First-principles data

When Na$_{2}$LuWO$_{8}$P (space group Ibca, orthorhombic) is calculated with r²SCAN, the calculated electronic band gap is 5.29 eV. When TaGaO$_{4}$ (space group Cmmm, orthorhombic) is calculated with PET-OMAD-S (machine-learned potential), the lowest zone-center optical phonon frequency (negative if imaginary) is 89.80 cm⁻¹. We ran GGA-PBEsol on β-Si$_{3}$N$_{4}$ (-1% uniaxial strain along [0001]) and found that its lowest zone-center optical phonon frequency (negative if imaginary) is 175.9 cm⁻¹, its Tr(κ$_{L}$)/3 at 300 K is 155.1 W/m-K, its lattice thermal conductivity perpendicular to the c axis at 300 K is 104.7 W/m-K, its lattice contribution to the c-axis thermal conductivity at 300 K is 255.9 W/m-K and its Tr(κ$_{L}$)/3 at 300 K with zero isotopic mass variance is 161.8 W/m-K. In experiments on unstrained Si3N4 (P63/m), the thermal conductivity is 69 W/(m K) (in the basal plane, 300 K). In experiments on unstrained Si3N4 (β, P63/m), the thermal conductivity is 0.3 W/(cm K) (ceramic, 298 K, hot-pressed) and the thermal conductivity is 180 W/(m K) (along c, from thermal diffusivity). When InAgCa$_{6}$ (space group I4/mmm, tetragonal) is calculated with r²SCAN, the Ag 4d electron count per atom (filled states) is 9.9, the mean energy of the filled silver 4d states measured from the Fermi level is -4.69 eV, the In 5s electron count per atom (filled states) is 1.7, the mean energy of the filled indium 5s states measured from the Fermi level is -5.27 eV, the In 5p electron count per atom (filled states) is 3.6 and the mean energy of the filled indium 5p states measured from the Fermi level is -1.26 eV.